When orthorhombic FeLaBaO<sub>4</sub> in Pnma is calculated with r²SCAN+U, the volume is 15 Å³ per atom.
We ran SevenNet-0 (machine-learned potential) on orthorhombic Pb<sub>3</sub>SrSb<sub>2</sub>O in Imm2 (remark: doubtful: it relaxed to a cell whose proportions differ from the given one's by over 8%) and found that its volume is 30 Å³ per atom.
When tetragonal Pt<sub>4</sub>RhOsNi<sub>2</sub>Co in I4mm is calculated with DFT (r2SCAN), the volume is 14 Å³ per atom.
When cubic InHfRh<sub>2</sub> in Fm-3m is calculated with DFT (r2SCAN), the volume is 17 Å³ per atom.
When high-temperature Ta<sub>3</sub>LiO<sub>8</sub> in Pmma is calculated with DFT (r2SCAN), the volume is 12 Å³ per atom. Measurements on Ta3LiO8 (C2/c) find a volume of 11.41 Å³/atom (diffraction).
We ran r²SCAN+U on monoclinic V<sub>3</sub>Ga<sub>2</sub>MgO<sub>8</sub> in C2/m and found that its volume is 10 Å³ per atom.
When monoclinic GaCsTe<sub>2</sub> in C2/c is calculated with r²SCAN+rVV10, the volume is 39 Å³ per atom. In experiments on it, the volume is 38.40 Å³/atom (diffraction).
We ran DFT (r2SCAN) on monoclinic Ti<sub>3</sub>Y<sub>2</sub>O<sub>9</sub> in P2<sub>1</sub>/c and found that its volume is 12 Å³ per atom.